DFT results

1. Sc2ZrSn (#123): DFT (r2SCAN) elastic constant C11 105 GPa, elastic constant C12 62.5 GPa, elastic constant C13 63.4 GPa, elastic constant C33 114 GPa, elastic constant C44 62.2 GPa, elastic constant C66 67.4 GPa
2. Li3AlBi2 (Ibam): DFT (r2SCAN) (remark: may be too low, without LO-TO splitting) ω_max 371 cm⁻¹
3. a-HfSiO4 with a crystalline NbTaC2 overlayer: DFT (r2SCAN) (remark: a learned potential made the glass) work function of the separated electrode 3.642 eV, work of separation with slabs frozen at the interface geometry 1.284 J m-2
4. MgV2F12 (#148): r2SCAN+U+rVV10 formation energy per atom -3.01 eV/atom
5. Sr2TaNO3 (#63): DFT (PBEsol) (remark: doubtful: two programs disagree under PBEsol) low-frequency dielectric constant 98.4
6. FeIr2Co (#59), +2% equibiaxial strain in (001), other strain components zero: DFT (PBEsol) spin polarization near the Fermi level 26.02 %, maximum site-projected spin moment 2.132 μ_B, average in-plane stress (σxx + σyy)/2 (tensile > 0) 12.70 GPa
7. Hg2ZnS3 (Cmc21), holes: r2SCAN with spin–orbit coupling (remark: The undoped crystal's own electrons and holes change the coefficient by 10 μV/K or more up to 10¹⁸ per cm³ at 600 K and up to 10¹⁹ at 900 K, and the second set's often at heavier doping and lower temperature too. Those values, of which some even have their sign reversed, hang on the gap, and on giving electrons and holes the same relaxation time. r2SCAN usually makes a gap too narrow. HSE06 gives these bands a gap of 1.25 eV) highest power factor normalised by the relaxation time at 300 K with a Seebeck coefficient of magnitude no less than 100 microvolts per K 7.7 ×10¹⁰ W/(m K² s)
8. Li2PtO3 (C2/m), electrons: r2SCAN with spin–orbit coupling Seebeck coefficient S at T = 300 K and doping concentration 1e+18 cm⁻³ -603 μV/K, Seebeck coefficient S at T = 300 K and doping concentration 1e+19 cm⁻³ -406 μV/K, Seebeck coefficient S at T = 300 K and doping concentration 1e+20 cm⁻³ -215 μV/K, Seebeck coefficient S at T = 300 K and doping concentration 1e+21 cm⁻³ -78 μV/K
9. Nb5Rh6Cu (#71): DFT (r2SCAN) ε1 at 633 nm -0.91, ε2 at 633 nm 33
10. KNaSb2O4 (#5): DFT (r2SCAN) electron effective mass along [010] 0.54 m0, effective electron mass at 19° to the a direction 0.64 m0, conduction-band effective mass at 19° from the normal to the (001) plane 1.4 m0
11. Cu6AmO8Cl (#225): r2SCAN+U saturation magnetization 0.23 T, Fermi-level spin polarization 100 %
12. Nb(110) on BaO(110) (rock salt structure): r2SCAN+rVV10 equilibrium interfacial distance d0 1.99 Å
13. SrCd6Zn2Ag2 (#38): hybrid DFT (HSE06) (remark: doubtful) ΔH_mix relative to SrCd6Zn4 (P-6m2) and SrCd6Ag4 (P-6m2) 2.352 meV/atom
14. SbPO4 (#11): r2SCAN+rVV10 bulk elastic modulus 46 GPa; vs experimental value: bulk modulus 36 GPa (monoclinic layered, 300 K, high-pressure powder XRD)
15. La4Si3 (#220): DFT (r2SCAN) electric field gradient Vzz at La -6.59 ×10²¹ V/m², asymmetry parameter of the electric field gradient at La 0.00, magnitude of the La quadrupole coupling constant 32.8 MHz, highest pure quadrupole resonance frequency of lanthanum 7.03 MHz, electric field gradient Vzz at Si 1.63 ×10²¹ V/m², asymmetry parameter of the electric field gradient at Si 0.00
16. Ag3Sb2 (Ibam): DFT (PBEsol) computed energy gap 0.00 eV
17. Ba2BiF2 (#139): r2SCAN+rVV10, harmonic r2SCAN-calculated lowest optical vibrational frequency at Γ (minus sign for imaginary modes) 66 cm⁻¹, largest vibrational wavenumber at the Brillouin-zone centre (r2SCAN, LO shift omitted) 261 cm⁻¹, softest cell-doubling zone-boundary phonon in r2SCAN (imaginary frequencies given as negative) 40 cm⁻¹, r²SCAN minimum phonon frequency (negative if imaginary, otherwise set to 0) 0 cm⁻¹, maximum phonon wavenumber at the r2SCAN level 292 cm⁻¹, mean vibrational frequency from the r²SCAN functional 142 cm⁻¹
18. 4H-SiC (#186), substitutional Pb impurity at the C site (Pb_C), Wyckoff 2b, x = 1/3, y = 2/3, z = 0.44, at the chemical potential limit most favourable to the defect: r2SCAN with HSE06 band edges formation energy (EF = Eg/2) 9.24 eV
19. Ac2HgO2 (#139): r2SCAN+rVV10 ρλ product along the least favorable axis 51.2 ×10⁻¹⁶ Ω m²
20. Sr7Au5 (C2/m): DFT (r2SCAN) elastic constant C11 44.9 GPa, elastic constant C12 25.1 GPa, elastic constant C13 21.5 GPa, elastic constant C22 44.2 GPa, elastic constant C23 19.4 GPa, elastic constant C33 49.5 GPa
21. Ni2RhPdSi2 (#99): DFT (r2SCAN) shortest Ni–Si distance 2.30 Å, shortest Pd–Si distance 2.37 Å, shortest Rh–Si distance 2.37 Å
22. Cu2Sb (#129): r2SCAN+rVV10 crystal density 8.66 g/cm³, cohesive energy 3.66 eV/atom, electronic density of states at the Fermi level N(EF) 0.264 per eV per atom; vs experimental value: density 8.339 g/cm³
23. La2Ag4Zn3Ga (#115): DFT (r2SCAN) mean Bader basin volume V_Bader of La 23.8 Å^3, mean Bader basin volume V_Bader of Ag 23.0 Å^3, mean Bader basin volume V_Bader of Zn 17.4 Å^3, mean Bader basin volume V_Bader of Ga 18.7 Å^3
24. LaSnF7 (#14): DFT (r2SCAN) electron band mass 0.98 m0
25. β-Si3N4 (P63/m), Ti on Si's site next to a vacancy of N: hybrid DFT (HSE06) binding energy of the complex (EF at the VBM, positive if bound) 0.53 eV, binding energy of the complex (EF at midgap, positive if bound) 2.03 eV, binding energy of the complex (EF at the CBM, positive if bound) 0.56 eV, binding energy of the complex (neutral pair from neutral constituents, positive if bound) 1.98 eV
26. CrVO4-type InPO4, substitutional F impurity at the O site (F_O), Wyckoff site 8f, x = 0, y = 0.25, z = 0.06, optimal growth conditions for forming this defect: r2SCAN with HSE06 band edges (remark: further charges may be stable) formation energy (EF = Eg/2) -0.26 eV
27. LuFe4Si2 (#58): DFT (r2SCAN) bulk elastic modulus 136 GPa
28. Ru2InP (Pmmn): DFT (r2SCAN) reflectance at 450 nm 46 %, reflectance at 550 nm 42 %, reflectance at 633 nm 42 %, reflectance at 650 nm 43 %
29. Hg2CdZnSe4 (#82): hybrid DFT (HSE06) computed energy gap 0.83 eV
30. Sr4FeCu2ZnGe4 (#156): DFT (r2SCAN) magnetic moment 0.00 μB per atom
31. Cs2In2(Te4O10)(TeO3)2 (#2), (11-1) surface, outermost layer O, subsurface O (out of CsO2), CsO (out of CsO2) and Te: DFT (r2SCAN) O surface-atom displacement along the outward normal, referenced to the slab center 0.00 Å
32. CaGaN (P4/mmm): rev-vdW-DF2 D(E) averaged from about 0.2 eV below to about 0.2 eV above EF 0.312 states/eV per atom, average band velocity magnitude at EF 6.815 10⁵ m/s